First-principles data

BEEF-vdW predicts that Fe$_2$GeSe$_5$ (#5) has a volume of 26.6 Å³ per atom.
HSE06@PBE gives a freestanding sheet of Bi$_2$Se$_2$Te (180°-twisted bilayer, Se-on-Se stacking) a calculated smallest direct gap of 1.707 eV.
r2SCAN meta-GGA predicts that AgBPO2F5 (P1) has a density of 3.10 g/cm³, an energy above competing phases of 25 meV/atom and a cohesive energy of 4.71 eV/atom.
r2SCAN meta-GGA predicts that a (100)-oriented surface of Li$_2$Sn$_5$ (#127) (film thickness 5.1 Å) (remark: doubtful: it includes the strain energy of another functional's geometry) has a surface energy of 0.46 J/m².
r2SCAN meta-GGA gives La$_2$CuGaO$_6$ (#87) a volume of 11.7 Å³ per atom.
HSE06 hybrid DFT gives RbTlF$_4$ (#123) a net moment of 0.00 μB per atom.
spin-polarised G0W0 from r2SCAN (with PBEsol+U's spin-orbit coupling added) gives CrSbO$_4$ (#65) (start: r²SCAN) a band gap by G0W0 from r2SCAN with spin-orbit coupling of 2.67 eV, a splitting of the conduction edge between the spins by G0W0 from r2SCAN with spin-orbit coupling of 0.00 eV and a margin from the conduction edge up to the lowest empty d level by G0W0 from r2SCAN with spin-orbit coupling of 0.02 eV.
r2SCAN meta-GGA gives GaAl$_2$As$_2$Sb (#119) a volume of 25.0 Å³ per atom.
r2SCAN meta-GGA predicts that KCrS (#129) has a density of 3.09 g/cm³, an energy above competing phases of 198 meV/atom, a cohesive energy of 3.22 eV/atom and a states at Fermi level of 0.05 per eV per atom.
DFT (PBE) gives CsNbN$_2$ (#227) a density of 4.71 g/cm³, an energy above competing phases of 6 meV/atom and a cohesive energy of 5.37 eV/atom.
r2SCAN meta-GGA predicts that MgPdAg (#99) has a density of 8.06 g/cm³, an energy above competing phases of 63 meV/atom, a cohesive energy of 3.31 eV/atom and a states at Fermi level of 0.26 per eV per atom.
r2SCAN meta-GGA predicts that MoB (#187) has a volume of 11.3 Å³ per atom. Measurements on MoB (I41/amd) find a volume of 10.23 Å³/atom (diffraction).
DFT-LDA gives Cs$_3$RbI$_4$ (#221) a volume of 50.4 Å³ per atom.
r2SCAN+rVV10 predicts that Ge$_2$TeI$_2$ (#164) has a lowest optical vibration at Γ of -33 cm⁻¹ and a highest vibration at Γ, with the longitudinal shift of 178 cm⁻¹.
DFT-LDA predicts that rock-salt ScN (Fm-3m) (at 4 GPa) has a density of states within about 0.2 eV of the Fermi level of 0.038 states/eV per atom.
r2SCAN, from the Fermi surface gives ScNi$_4$Be$_8$ (#139) a mean plasma frequency of 5.25 eV.
HSE06 hybrid DFT predicts that tetragonal BiOBr (#129) has a calculated least direct gap of 3.27 eV and a calculated band gap with spin-orbit coupling of 2.67 eV. Experiment gives it a smallest direct gap of 3.0 eV (293 K, optical absorption) and a band gap of 2.8 eV (matlockite (PbFCl type), approximate).
LAK predicts that Sn$_2$GeSi (#115) has a shear modulus (Hill average) of 39.61 GPa, a Young's modulus (Hill average) of 95.51 GPa, an elastic constant C11 of 112.5 GPa and an elastic constant C12 of 14.77 GPa.
PET-MAD-S 1.6 (machine-learned potential) gives PbZnSe$_2$ (#115) (in the unit cell of CdZnSe$_2$) a lowest optical phonon at the zone centre (negative if imaginary) of -39.83 cm⁻¹.
r2SCAN meta-GGA gives YCu$_3$Te$_3$ (#148) a density of 6.58 g/cm³, an energy above competing phases of 44 meV/atom and a cohesive energy of 3.84 eV/atom. As measured, YCu3Te3 (trigonal, P-3) has a density of 6.4 g/cm³ (directly measured, not X-ray).
PET-MAD-S 1.6 (machine-learned potential) predicts that SnGe$_2$ (#12) has a volume of 26.9 Å³ per atom.
HSE06 hybrid DFT gives LiMgAs (#166) a calculated band gap of 1.95 eV.
r2SCAN meta-GGA predicts that Cs$_2$Te$_3$ (#36) (remark: without LO-TO splitting) has a top optical phonon of 167 cm⁻¹.
HSE06+D3 predicts that Sb$_2$Se$_3$ (#164) has a net moment of 0.00 μB per atom.